First-principles data

LuNiGa4 (space group Cmcm), (010) surface, ending in half a plane of Ga over Ga by r²SCAN → tensile surface stress τ averaged over in-plane directions 1.6 N/m
Cr2TeO6 (space group P42/mnm) by r²SCAN+U → theoretical density 5.79 g/cm³, E_hull (compound itself excluded from the hull) -124 meV atom⁻¹
Mo2Ru2CoIrSi6 (space group Fmm2, no. 42) by PET-OMat-S (machine-learned potential) → ΔH_f -0.30 eV atom⁻¹
brownmillerite-type Sr2In2O5 by r²SCAN → net magnetization 0.00 μ_B/atom
Na2SrCl4 (space group Cmcm) by r²SCAN+rVV10 → bulk modulus K 29 GPa
SrMg3TiN4 (space group Cm, no. 8) by r²SCAN → rms displacement of Ti along the a axis at 298 K 0.059 Å, √⟨u_b²⟩ of Ti at 298 K 0.058 Å, r.m.s. amplitude of thermal vibration of Ti along the c-axis at T = 298 K 0.062 Å, rms displacement of N along the a axis at 298 K 0.077 Å, √⟨u_b²⟩ of N at 298 K 0.072 Å, r.m.s. amplitude of thermal vibration of N along the c-axis at T = 298 K 0.078 Å
CaIn2F8 (space group C2/m, no. 12) by r²SCAN → phonon free energy at 50 K 48 meV atom⁻¹, phonon free energy at 100 K 45 meV atom⁻¹, phonon free energy at 200 K 32 meV atom⁻¹, phonon free energy at 298 K 9 meV atom⁻¹, phonon free energy at 600 K -99 meV atom⁻¹, phonon free energy at 1000 K -301 meV atom⁻¹
CsUH2Cl8 (space group P-1, no. 2) by r²SCAN+rVV10 → spacing between the uppermost valence band and the next one of like spin 1.00 eV, energy separation between the spin-up and spin-down valence-band maxima 1.05 eV
Ru6Cu3Sb8 (space group P-3m1, no. 164) by r²SCAN → DOS at E_F with SOC 0.49 per eV per atom
KMo2Br11 (space group P-1, no. 2) by r²SCAN+U+rVV10 → occupation n_3p per K atom 6.0, centre of gravity of the occupied K 3p states with respect to the top of the valence band -12.45 eV, occupation n_4d per Mo atom 4.6, occupation n_4p per Br atom 5.2, centre of gravity of the occupied Br 4p states with respect to the top of the valence band -2.03 eV
TlMnSnBr5 (space group C2/c) by r²SCAN+U+rVV10 → spacing between the uppermost valence band and the next one of like spin 0.30 eV
cubic dititanium carbide by r²SCAN → real part ε_1 of the complex permittivity for 633 nm light -4.1, imaginary relative permittivity (2nk) at 633 nm 18
orthorhombic Bi2O2S(021) with a tetragonal YB4(100) overlayer by r²SCAN+rVV10 → shortest distance across the interface 1.42 Å
Y5MgIn6 (space group Immm, no. 71) by r²SCAN → unscreened Drude plasma energy 2.85 eV, smallest eigenvalue of the unscreened plasma frequency tensor 2.61 eV, lowest volume plasmon energy E_p 12.28 eV, solar absorptivity of the opaque material 41 %, VLT (10 nm film) 21 %, spectral width of the indefinite-permittivity range 0.00 eV
BaC2 (barium carbide) (space group C2/m, no. 12), on the lattice of CaC2 by HSE06 (remark: doubtful: a control may not isolate what it is meant to, or may not be quite as described) → softest optical mode frequency at q = 0 (negative if unstable) 34.47 cm⁻¹
LiSbN2 (space group R-3m, no. 166), (0001) surface by r²SCAN → E_vac − E_VBM 3.59 eV
MgSO4 (magnesium sulfate) (space group I41/amd, no. 141), (110) surface, 7.0 Å film by mTASK → E_vac − E_VBM 8.25 eV
Li6RhIn (space group Amm2, no. 38) by r²SCAN → ΔH_f -0.17 eV atom⁻¹
C40H24N2Ni2O10 (space group P-1, no. 2) by r²SCAN+rVV10 → distance to the convex hull 213 meV atom⁻¹, atomization energy per atom 5.51 eV atom⁻¹, theoretical density 1.53 g/cm³
spinel Cu2GeO4 by r²SCAN+U → site magnetic moment (max.) 0.71 μ_B, magnetisation μ_0M 0.00 T, min(E_non-FM) − E_FM -12.8 meV per magnetic atom; vs measured: ordered moment 0.89 μB (for Cu, 2 K, neutron powder diffraction)
Sc13Al2 (space group P-1, no. 2) by r²SCAN → ΔH_f -0.04 eV atom⁻¹
Sr3Fe3N5 (space group P-1, no. 2) by r²SCAN → spacing between the uppermost valence band and the next one of like spin 0.18 eV
ZrGeTe3Se (space group Cmc21, no. 36) by r²SCAN + SOC (remark: The undoped crystal's own electrons and holes change the coefficient by 10 μV/K or more up to 10¹⁸ per cm³ at 600 K and up to 10¹⁹ at 900 K, and the second set's often at heavier doping and lower temperature too. Those values hang on the gap, and on giving electrons and holes the same relaxation time. r2SCAN usually makes a gap too narrow. HSE06 gives these bands a gap of 0.84 eV) → ratio of electrical conductivity to relaxation time at 300 K without doping 3e-05 ×10¹⁸ per Ω m s, ratio of electrical conductivity to relaxation time at 600 K without doping 0.019 ×10¹⁸ per Ω m s, ratio of electrical conductivity to relaxation time at 900 K without doping 0.21 ×10¹⁸ per Ω m s
C17H13F4NO (space group P-1, no. 2) by r²SCAN+rVV10 → abs(C_Q) for N 3.53 MHz, highest ν_NQR(N) 2.94 MHz